First-principles data

With PET-OMAD-S (machine-learned potential), we obtain for IrBi2 (Fm-3m, #225) a lowest optical phonon at the zone centre (negative if imaginary) of 111.2 cm⁻¹, a mean linear thermal expansion coefficient at 300 K of 12.01 10⁻⁶/K, a mean Grüneisen parameter at 300 K of 2.283, a heat capacity at constant pressure at 300 K of 75.30 J/(mol K) and an entropy at 298.15 K of 139.98 J/(mol K).
With r²SCAN, we obtain for Sc2O2Te (P-3m1, #164) a lowest optical phonon at the zone centre (negative if imaginary) of 120.3 cm⁻¹, a mean linear thermal expansion coefficient at 300 K of 10.73 10⁻⁶/K, a thermal expansion coefficient across the c axis at 300 K of 11.22 10⁻⁶/K, a thermal expansion coefficient along the c axis at 300 K of 9.764 10⁻⁶/K, a mean Grüneisen parameter at 300 K of 1.731 and a heat capacity at constant pressure at 300 K of 107.50 J/(mol K).
With r²SCAN, we obtain for PtMoW2 (P4/mmm, #123) a lowest optical phonon at the zone centre (negative if imaginary) of 124.3 cm⁻¹, a mean linear thermal expansion coefficient at 300 K of 6.781 10⁻⁶/K, a mean Grüneisen parameter at 300 K of 2.390, a heat capacity at constant pressure at 300 K of 99.24 J/(mol K) and an entropy at 298.15 K of 149.36 J/(mol K).
With PET-OMAD-S (machine-learned potential), we obtain for MgIr2In (Fm-3m) a lowest optical phonon at the zone centre (negative if imaginary) of 124.9 cm⁻¹, a mean linear thermal expansion coefficient at 300 K of 9.890 10⁻⁶/K, a mean Grüneisen parameter at 300 K of 2.088, a heat capacity at constant pressure at 300 K of 95.08 J/(mol K) and an entropy at 298.15 K of 137.60 J/(mol K).
Calculations on ordered Ga0.5Al0.5P (R3m, #160) with GGA-PBEsol yield a lowest optical phonon at the zone centre (negative if imaginary) of 78.02 cm⁻¹, a mean linear thermal expansion coefficient at 300 K of 4.681 10⁻⁶/K, a thermal expansion coefficient across the c axis at 300 K of 4.856 10⁻⁶/K, a thermal expansion coefficient along the c axis at 300 K of 4.332 10⁻⁶/K, a mean Grüneisen parameter at 300 K of 0.635 and a heat capacity at constant pressure at 300 K of 42.76 J/(mol K).
Calculations on WTaN2 (Cmc21, #36) with PET-OMAD-S (machine-learned potential) yield a lowest optical phonon at the zone centre (negative if imaginary) of 137.1 cm⁻¹, a mean linear thermal expansion coefficient at 300 K of 5.527 10⁻⁶/K, a mean Grüneisen parameter at 300 K of 1.826, a heat capacity at constant pressure at 300 K of 79.28 J/(mol K) and an entropy at 298.15 K of 80.04 J/(mol K).
With GGA-PBEsol, we obtain for InCu2Mg (Fm-3m, #225) a lowest optical phonon at the zone centre (negative if imaginary) of 107.1 cm⁻¹, a mean linear thermal expansion coefficient at 300 K of 20.62 10⁻⁶/K, a mean Grüneisen parameter at 300 K of 2.267, a heat capacity at constant pressure at 300 K of 99.56 J/(mol K) and an entropy at 298.15 K of 151.68 J/(mol K).
With GGA-PBEsol, we obtain for VScB4 (P6/mmm, #191) a lowest optical phonon at the zone centre (negative if imaginary) of 277.9 cm⁻¹, a mean linear thermal expansion coefficient at 300 K of 5.215 10⁻⁶/K, a thermal expansion coefficient across the c axis at 300 K of 3.887 10⁻⁶/K, a thermal expansion coefficient along the c axis at 300 K of 7.870 10⁻⁶/K, a mean Grüneisen parameter at 300 K of 1.302 and a heat capacity at constant pressure at 300 K of 91.32 J/(mol K).
Calculations on FeAsS (P21/c, #14) (under an applied pressure of 1.5 GPa) with PET-OMAD-S (machine-learned potential) yield a lowest optical phonon at the zone centre (negative if imaginary) of 140.8 cm⁻¹, a mean linear thermal expansion coefficient at 300 K of 7.390 10⁻⁶/K, a mean Grüneisen parameter at 300 K of 1.340, a heat capacity at constant pressure at 300 K of 64.17 J/(mol K) and an entropy at 298.15 K of 62.40 J/(mol K). Experiment gives FeAsS (P21/c) at ambient pressure a linear thermal expansion coefficient of 10.3 10⁻⁶/K (300 to 673 K, in situ synchrotron X-ray diffraction). Experiment gives FeAsS (arsenopyrite, P21/c) at ambient pressure a heat capacity of 70.17 J/(mol K) (273 to 373 K, mean over 0-100 C) and a standard entropy of 68.5 J/(mol K) (298 K).
Calculations on ordered Sn0.25Si0.75 (P-6m2, #187) with r²SCAN yield a lowest optical phonon at the zone centre (negative if imaginary) of 52.53 cm⁻¹, a mean linear thermal expansion coefficient at 300 K of 3.671 10⁻⁶/K, a thermal expansion coefficient across the c axis at 300 K of 3.583 10⁻⁶/K, a thermal expansion coefficient along the c axis at 300 K of 3.845 10⁻⁶/K, a mean Grüneisen parameter at 300 K of 0.553 and a heat capacity at constant pressure at 300 K of 21.35 J/(mol K).
With GGA-PBEsol, we obtain for ZrSc3O (Pm-3m, #221) a lowest optical phonon at the zone centre (negative if imaginary) of 159.8 cm⁻¹, a mean linear thermal expansion coefficient at 300 K of 10.52 10⁻⁶/K, a mean Grüneisen parameter at 300 K of 1.380, a heat capacity at constant pressure at 300 K of 120.05 J/(mol K) and an entropy at 298.15 K of 149.00 J/(mol K).
Calculations on Ge3SiO8 (Pmmm) with PET-OMAD-S (machine-learned potential) yield a lowest optical phonon at the zone centre (negative if imaginary) of 122.5 cm⁻¹, a mean linear thermal expansion coefficient at 300 K of 5.366 10⁻⁶/K, a mean Grüneisen parameter at 300 K of 1.215, a heat capacity at constant pressure at 300 K of 201.6 J/(mol K) and an entropy at 298.15 K of 156.8 J/(mol K).
With GGA-PBEsol, we obtain for Al5InP6 (C222, #21) a lowest optical phonon at the zone centre (negative if imaginary) of 85.74 cm⁻¹, a mean electronic relative permittivity of 8.719, a mean linear thermal expansion coefficient at 300 K of 3.102 10⁻⁶/K, a mean Grüneisen parameter at 300 K of 0.472, a heat capacity at constant pressure at 300 K of 252.2 J/(mol K) and an entropy at 298.15 K of 275.6 J/(mol K).
Calculations on hcp Ba (P63/mmc, #194) (starting from hexagonal close packing) with PET-OMAD-S (machine-learned potential) yield a lowest optical phonon at the zone centre (negative if imaginary) of 26.26 cm⁻¹, a mean linear thermal expansion coefficient at 300 K of 22.24 10⁻⁶/K, a thermal expansion coefficient across the c axis at 300 K of 24.55 10⁻⁶/K, a thermal expansion coefficient along the c axis at 300 K of 17.61 10⁻⁶/K, a mean Grüneisen parameter at 300 K of 0.624 and a heat capacity at constant pressure at 300 K of 25.14 J/(mol K). Experimentally, it has a heat capacity of 26.4 J/(mol K) (II, 298 K). Experimentally, Ba (Im-3m) has a linear thermal expansion coefficient of 18 10⁻⁶/K (273 to 373 K). Experimentally, Ba (bcc, Im-3m) has a linear thermal expansion coefficient of 19 10⁻⁶/K (293 K) and a Grüneisen parameter of 0.86.
Calculations on IrZrP (F-43m, #216) with PET-OMAD-S (machine-learned potential) yield a lowest optical phonon at the zone centre (negative if imaginary) of 186.7 cm⁻¹, a mean linear thermal expansion coefficient at 300 K of 6.208 10⁻⁶/K, a mean Grüneisen parameter at 300 K of 1.689, a heat capacity at constant pressure at 300 K of 69.78 J/(mol K) and an entropy at 298.15 K of 93.63 J/(mol K).
Calculations on SnPbSi2O8 (Cmmm) with GGA-PBEsol yield a lowest optical phonon at the zone centre (negative if imaginary) of 83.59 cm⁻¹, a mean linear thermal expansion coefficient at 300 K of 5.130 10⁻⁶/K, a mean Grüneisen parameter at 300 K of 1.194, a heat capacity at constant pressure at 300 K of 212.9 J/(mol K) and an entropy at 298.15 K of 188.9 J/(mol K).
Calculations on Cd2BeS3 (I-4m2, #119) with GGA-PBEsol yield a lowest optical phonon at the zone centre (negative if imaginary) of 47.28 cm⁻¹, a mean linear thermal expansion coefficient at 300 K of 5.343 10⁻⁶/K, a mean Grüneisen parameter at 300 K of 0.640, a heat capacity at constant pressure at 300 K of 132.12 J/(mol K) and an entropy at 298.15 K of 177.66 J/(mol K).
With GGA-PBEsol, we obtain for RuMo (Pmma, #51) a lowest optical phonon at the zone centre (negative if imaginary) of 83.40 cm⁻¹, a mean linear thermal expansion coefficient at 300 K of 8.320 10⁻⁶/K, a mean Grüneisen parameter at 300 K of 2.664, a heat capacity at constant pressure at 300 K of 50.10 J/(mol K) and an entropy at 298.15 K of 70.06 J/(mol K).
With r²SCAN, we obtain for CuLuSe2 (C2/m, #12) a lowest optical phonon at the zone centre (negative if imaginary) of 53.13 cm⁻¹, a mean linear thermal expansion coefficient at 300 K of 14.63 10⁻⁶/K, a mean Grüneisen parameter at 300 K of 1.402, a heat capacity at constant pressure at 300 K of 97.96 J/(mol K) and an entropy at 298.15 K of 158.04 J/(mol K).
Calculations on La2PAs (R-3m) with GGA-PBEsol yield a lowest optical phonon at the zone centre (negative if imaginary) of 100.5 cm⁻¹, a mean linear thermal expansion coefficient at 300 K of 9.048 10⁻⁶/K, a mean Grüneisen parameter at 300 K of 1.403, a heat capacity at constant pressure at 300 K of 96.92 J/(mol K) and an entropy at 298.15 K of 145.40 J/(mol K).
Calculations on hR24-WB3 with GGA-PBEsol yield a lowest optical phonon at the zone centre (negative if imaginary) of 191.4 cm⁻¹, a mean linear thermal expansion coefficient at 300 K of 3.711 10⁻⁶/K, a mean Grüneisen parameter at 300 K of 1.252, a heat capacity at constant pressure at 300 K of 58.52 J/(mol K) and an entropy at 298.15 K of 46.68 J/(mol K).
Calculations on defect chalcopyrite Al2CdTe4 with PET-OMAD-S (machine-learned potential) yield a lowest optical phonon at the zone centre (negative if imaginary) of 50.67 cm⁻¹, a mean linear thermal expansion coefficient at 300 K of 8.716 10⁻⁶/K, a mean Grüneisen parameter at 300 K of 0.611, a heat capacity at constant pressure at 300 K of 165.27 J/(mol K) and an entropy at 298.15 K of 284.13 J/(mol K).
Calculations on HgAg2SiS4 (I-42m) with PET-OMAD-S (machine-learned potential) yield a lowest optical phonon at the zone centre (negative if imaginary) of 34.04 cm⁻¹, a mean linear thermal expansion coefficient at 300 K of 3.217 10⁻⁶/K, a mean Grüneisen parameter at 300 K of 0.366, a heat capacity at constant pressure at 300 K of 179.76 J/(mol K) and an entropy at 298.15 K of 288.80 J/(mol K).
With GGA-PBEsol, we obtain for CuPtMo6 (Pm-3, #200) a lowest optical phonon at the zone centre (negative if imaginary) of 115.1 cm⁻¹, a mean linear thermal expansion coefficient at 300 K of 6.781 10⁻⁶/K, a mean Grüneisen parameter at 300 K of 2.073, a heat capacity at constant pressure at 300 K of 194.96 J/(mol K) and an entropy at 298.15 K of 257.60 J/(mol K).